Calculated properties

C4H14N3O12S2Tb (P-1) by r²SCAN+rVV10 → average volume per atom 10.4 A^3/atom [experiment: volume = 10.92 Å³/atom (100 K, diffraction)]
LaZrCu2Ga2 intermetallic (P-6m2) by PET-MAD-S 1.6 (machine-learned potential) → average volume per atom 19.4 A^3/atom